DFT results

tetragonal Ti2PdIn (#123) / r2SCAN meta-GGA / lattice constant a 3.982 Å / lattice constant c 4.283 Å
orthorhombic Ga4AlP3As2 (#44) / GFN1-xTB (tight binding) / shear modulus (Hill average) 35.51 GPa / Young's modulus (Hill average) 90.01 GPa / Poisson's ratio (Hill average) 0.268 / Vickers hardness (empirical estimate) 5.361 GPa / longitudinal speed of sound in a polycrystal 5.283 km/s / transverse speed of sound in a polycrystal 2.976 km/s
LaPdP (P63/mmc), (10-12) surface, ending in PdP over 2 La / r2SCAN meta-GGA / tensile surface stress averaged over directions 0.7 N/m
RbTbSe2 (R-3m) / r²SCAN+rVV10 / hole mass (in the ab plane) 0.50 m_e / hole mass (along c) 3.4 m_e
trigonal Rb3Mn2SnCl9 (#164) / r²SCAN+U+rVV10 / energy of formation -1.8 eV/atom
triclinic C12H10Cl2HgN2O4 (#2), at 1 GPa / HSE12 / computed smallest direct gap 3.667 eV
ceria (CeO2), Mo_i / r²SCAN with HSE06 band edges (remark: further charges may be stable) / zero phonon line (electron capture at charge +3) 1.77 eV / relaxation energy (electron capture at charge +3) 0.28 eV / mean phonon energy (electron capture at charge +3) 47 meV / lower bound on the Huang Rhys factor (electron capture at charge +3) 6.1 / classical barrier to nonradiative capture (electron capture at charge +3) 1.93 eV / emission peak if radiative (electron capture at charge +3) 1.48 eV
Heusler Co2TiAl (#225) / DFT (PBEsol) / volume 12 Å³/atom
MnAlCrO4 spinel (#74), at 600 K / r²SCAN+U / median free path (heat carriers) 37 nm / median speed (heat carriers) 4.2 km/s / median lifetime (heat carriers) 7.7 ps
L10 MnIr (#123) / r2SCAN meta-GGA / energy of formation -0.5 eV/atom
triclinic C14H28N4O18S2V2 (#2) / r²SCAN+rVV10 / energy of formation -0.8 eV/atom
monoclinic CoNbTe2 (#14) / r²SCAN+rVV10 / energy of formation -0.4 eV/atom
Ra2NiCoS4 (P4mm) / r2SCAN meta-GGA / nearest neighbours (Co–S) 2.30 Å / nearest neighbours (Ni–S) 2.32 Å / nearest neighbours (Ra–S) 3.23 Å
tetragonal ThCu2Sn2 (#129) / r2SCAN meta-GGA / volume 21 Å³/atom
monoclinic GaSiO3 (#15) / r²SCAN+rVV10 / net moment 0.0 μB/atom
monoclinic Y6NSe3S2 (#12) / r2SCAN meta-GGA / interband ε2 (3 eV) 2.7 / interband ε2 (5 eV) 6.4
orthorhombic Zn2SiO5 (#44) / r2SCAN meta-GGA (remark: signs depend on the cell's orientation) / ions' part of the Pockels coefficient (r13) 0.37 pm/V / ions' part of the Pockels coefficient (r42) -0.14 pm/V / ions' part of the Pockels coefficient (r33) 0.18 pm/V / ions' part of the Pockels coefficient (r51) -0.50 pm/V / ions' part of the Pockels coefficient (r23) 0.31 pm/V
trigonal Ti3S4Te2 (#164), -2.25% biaxial strain in the (0001) plane, other dimensions held / HSE06+D3(BJ) / density of states within about 0.2 eV of the Fermi level 0.237 states/eV per atom
trigonal Rb3AcBi2O6 (#164) / r2SCAN meta-GGA / mean electron mass 0.96 m_e
rhombohedral NiIr3Sb12 (#148), double counting: fixed, bands: r2scan, kelvin: 600 / r²SCAN+DMFT at 600 K with a fixed double counting, paramagnetic / paramagnet's gap by DMFT 0.0 eV / mass enhancement by DMFT 1.08 / paramagnet's largest lasting local moment along one axis by DMFT 0.10 μB / largest instantaneous local moment along one axis by DMFT 0.99 μB
rocksalt CrN (#225) / r²SCAN+D4 / spin moment of Cr 2.31 μB; vs measured: ordered moment 2.4 μB (for Cr, in the orthorhombic phase below the Néel point, by neutron diffraction)
TaNiPtZn (F-43m) / r2SCAN meta-GGA / mean Bader charge (Ta) 1.52 e / mean Bader charge (Ni) -0.39 e / mean Bader charge (Pt) -1.47 e / mean Bader charge (Zn) 0.33 e
tetragonal La2CuGeAl6 (#99) / HSE06 hybrid DFT / energy of formation -0.5 eV/atom
trigonal Nb10Sn7 (#162) / r2SCAN meta-GGA / states at Fermi level with spin-orbit coupling 0.67 per eV per atom